Simulation summary

r2SCAN with HSE06 band edges run on rutile hafnium(IV) oxide in P4_2/mnm, tetragonal, O vacancy defect (Vac_{O}), growth conditions most conducive to defect formation (remark: further charges may be stable) finished: defect formation energy E^f for a mid-gap Fermi level = 0.12 eV
GGA-PBEsol run on UCo2Ge2 in I4/mmm, +1.6% biaxial strain in the (001) plane finished: minimum optical phonon frequency ω_min at the Γ point (imaginary modes negative) = 95.78 cm⁻¹
GGA-PBEsol run on caesium silver bismuth bromide double perovskite finished: lattice constant a = 11.19 Å, mass per unit volume = 5.038 g/cm3, average nearest-neighbor distance = 3.002 Å, shortest Ag–neighbor distance in the first coordination shell = 2.752 Å, largest Ag–ligand distance in the first coordination shell = 2.752 Å; vs lab value: a = 11.278 Å (cubic double perovskite, 300 K, neutron powder diffraction)
r2SCAN+rVV10 run on Ca2FeCoB2 in P-4m2, tetragonal finished: formation energy per atom = -0.20 eV per atom
r²SCAN run on K3GdGe3O8(OH)2 in Pnma, orthorhombic finished: average electron effective mass = 0.48 m₀
r²SCAN run on Li2NpO3 in Cmmm, orthorhombic finished: formation energy per atom = -2.79 eV per atom
SevenNet-0 (machine-learned potential) run on CdSiF6 in R-3, rhombohedral (remark: without LO-TO splitting) finished: highest phonon wavenumber at q = 0 (without LO–TO splitting) = 672 cm⁻¹
r²SCAN run on Hf2TiN2 in C2/m, monoclinic, (201) slab finished: E_surf = 2.05 J/m2
r²SCAN run on TiTaN in Cmmm, (100) surface finished: E_surf = 2.42 J/m2
r²SCAN run on KAg2Cd2F7 in Imm2, orthorhombic finished: mh* along c = 0.92 m₀, hole effective mass along the a axis = 4.5 m₀
PET-OMat-S (machine-learned potential) run on CaLuCo2Ge2 in C2/m, monoclinic finished: max. Γ phonon freq. (computed cell) = 227.0 cm⁻¹
r²SCAN run on V12IrGe3 in Pmmm, orthorhombic finished: stiffness coefficient c11 = 340 GPa, stiffness coefficient c12 = 140 GPa, stiffness coefficient c13 = 150 GPa, stiffness coefficient c22 = 362 GPa, stiffness coefficient c23 = 125 GPa, stiffness coefficient c33 = 364 GPa
r2SCAN with HSE06 band edges run on Rb2NaAl6F21 in C2, monoclinic, native Al interstitial (Al_{i}) (remark: By its imaginary polar vibration the perfect crystal would distort at 0 K, and these numbers are for the undistorted form) finished: ε(+1/0) − Ev = 7.51 eV, Ec − ε(0/-1) = 0.10 eV
r2SCAN+rVV10 run on La3Te2S in P-3m1, trigonal finished: occupied Te 5p band center relative to the Fermi level = -3.92 eV, S 3p PDOS per atom integrated over occupied states = 4.5, occupied S 3p band center relative to the Fermi level = -4.74 eV
HSE run on Tl2AgCuI4 in I-42m, tetragonal finished: theoretical band gap = 1.80 eV
rev-vdW-DF2 run on Rb4Pd2AsP3 in Pm, monoclinic finished: Rb2PdP2–Rb2PdAs2 mixing energy (Cmcm endmembers as reference) = 2.804 meV/atom
r2SCAN+rVV10 run on Mg2Cd2Te3Se in C2, monoclinic finished: volume = 32.3 A^3/atom
r2SCAN with HSE06 band edges run on Ca3WO6 (tricalcium tungstate) in R-3, rhombohedral, W vacancy defect (Vac_{W}), site 3a: 0 0 0 (remark: further charges may be stable) finished: number of unpaired electrons in the +3 charge state = 1, number of unpaired electrons in the +2 charge state = 0.00, number of unpaired electrons in the +1 charge state = 1, number of unpaired electrons in the 0 charge state = 0.00, number of unpaired electrons in the -1 charge state = 1, number of unpaired electrons in the -2 charge state = 0.00
r²SCAN run on Co2PtSi4 in R-3m, rhombohedral (remark: metallic, and in good metals electrons carry most of the heat) finished: bulk-to-shear modulus ratio = 2.59, P-wave velocity VP = 6.21 km/s, transverse acoustic velocity = 3.13 km/s, Debye velocity = 3.51 km/s, θD = 441 K, κL,min = 1.2 W/(m·K)
r²SCAN run on BaRh2Ge2 in I4/mmm, Ge and Rh on each other's sites, charge: 0 finished: energy cost of swapping two nearby atoms = 4.42 eV
r²SCAN run on D03 Fe3Ga in Fm-3m finished: absorption cross section per unit volume of a small sphere in water from 400 to 700 nm = 17 μm²/μm³, absorption cross section per unit volume of a small sphere in water from 700 to 1350 nm = 6.3 μm²/μm³
rVV10 run on C6H14N2Te10 in P-1, triclinic, -0.8% [100] uniaxial strain finished: lattice constant a = 5.958 Å, lattice parameter b = 9.308 Å, c-axis lattice parameter = 11.34 Å, mass per unit volume = 4.047 g/cm3, average nearest-neighbor distance = 1.529 Å, shortest H–neighbor distance in the first coordination shell = 1.101 Å
r2SCAN+rVV10 run on PtS2 (platinum disulphide) in R-3m, rhombohedral finished: modulus of rigidity (G) = 28.6 GPa, Young's modulus = 71.7 GPa, Poisson's coefficient ν = 0.26, mass per unit volume = 7.45 g/cm3, bulk modulus = 28.2 GPa, universal anisotropy index (5G_V/GR + KV/KR − 6) = 6.2; vs lab value: PtS2 (P-3m1): density 7.66 g/cm³ (298 K)
r²SCAN run on Sr2RhIrO6 in C2/m, monoclinic, (010) slab, Sr2RhIrO6-terminated, with Sr2RhIrO6 beneath finished: Sr surface-atom displacement along the outward normal, referenced to the slab center = 0.18 Å, Rh surface-atom displacement along the outward normal, referenced to the slab center = -0.12 Å, Ir surface-atom displacement along the outward normal, referenced to the slab center = -0.09 Å
GGA-PBEsol run on YInN2 in I-42d, tetragonal finished: formation energy per atom = -0.77 eV per atom
r²SCAN run on Ti2MnAl in P4/mmm, tetragonal finished: Ti-site Vzz = 0.39 ×10²¹ V/m², titanium electric field gradient (EFG) asymmetry parameter = 0.00, magnitude of e²qQ/h at the Ti site = 2.30 MHz, highest zero-field quadrupole resonance frequency of the Ti nuclei = 0.493 MHz, Mn-site Vzz = 1.94 ×10²¹ V/m², manganese electric field gradient (EFG) asymmetry parameter = 0.00
r²SCAN run on CaMn2P2 in P-3m1, trigonal, (10-12) slab finished: E_surf = 1.08 J/m2
r2SCAN+rVV10 run on Ag4AuTe5 in I4/m, tetragonal finished: bulk modulus B = 64 GPa
GGA-PBEsol run on zinc-blende CdS in F-43m, -0.5% biaxial strain in the (110) plane finished: minimum optical phonon frequency ω_min at the Γ point (imaginary modes negative) = 236.0 cm⁻¹, average lattice thermal conductivity at 300 K = 14.87 W/(m·K), orientation-averaged phonon thermal conductivity at 300 K for isotopically pure material = 15.69 W/(m·K); vs lab value: unstrained CdS (P63mc): thermal conductivity 20 W/(m K) (283 K, handbook value)
HSE run on Tl2Ag2NpS4 in C2/m, monoclinic finished: theoretical band gap = 1.68 eV
r2SCAN+U run on Ca3Ni2O7 in Cmc2_1, orthorhombic finished: spin polarisation P(EF) = 100 %
r²SCAN run on matlockite-type barium hydride chloride finished: theoretical minimum direct energy gap = 3.79 eV